Computed values

Formula; Symmetry; Case; measured; Method; Remark; Volume [A^3/atom]
RbK3Ag2Bi2; No. 6; -; -; r²SCAN+rVV10; -; 35.7
CdPt3O6; No. 65; -; -; r²SCAN; -; 11.7
C20H12Cd3N14S6; No. 2; -; -; r²SCAN+rVV10; -; 13.4
Ca2RhPt3Si4; No. 115; -; -; r²SCAN; -; 17.0
NiAlGe; No. 216; ε_[110] = +0.8%, uniaxial; -; HSEsol; -; 14.2
LiTcF6; No. 225; -; -; r²SCAN; -; 14.4
CsPbCO3F; P-6m2; -; volume 18.35 Å³/atom (293 K, diffraction); PBEsol; -; 17.7
CO2 (carbon dioxide); No. 167; -; CO2 (Pa-3): volume 14.82 Å³/atom (150 K, diffraction); PET-OMAD-S+D3(BJ) (machine-learned potential); -; 14.8
cubic BTO; -; -; volume 12.89 Å³/atom (diffraction); r²SCAN+rVV10; -; 12.6
PrPt; No. 62; -; -; LDA; -; 23.2
Ir4BeSi2; Pnma; -; -; r²SCAN; -; 12.7
Rb3Sr2PaS6; C2/m; -; -; r²SCAN+rVV10; -; 29.6
BiO2 (bismuth tetroxide); No. 15; -; volume 13.98 Å³/atom (diffraction); MACE-MPA-0 (machine-learned potential); -; 16.0
Mn3PS8; No. 166; -; -; r²SCAN+rVV10; -; 18.3
PdSe5; R-3; -; -; HSE06; -; 34.8
Cs2SnOS2; C2/m; -; -; r²SCAN+rVV10; -; 32.7
InB4Sb5; Imm2; -; -; PET-OMAD-S (machine-learned potential); -; 20.3
Sr2Rh5Si4; No. 69; -; -; r²SCAN; -; 17.8
LiMnOs3; No. 164; -; -; r²SCAN; -; 14.4
MgSc2CSn; No. 123; -; -; PBEsol; -; 17.7
SrAuGa; Pnma; -; -; r²SCAN; -; 23.6
CrIrO4; No. 109; -; -; r²SCAN; -; 10.1
Cs2HfI4Br2; C2/m; -; -; r²SCAN+rVV10; -; 40.2
AgRh3NiPt4; No. 42; -; -; HSE06; doubtful; 14.7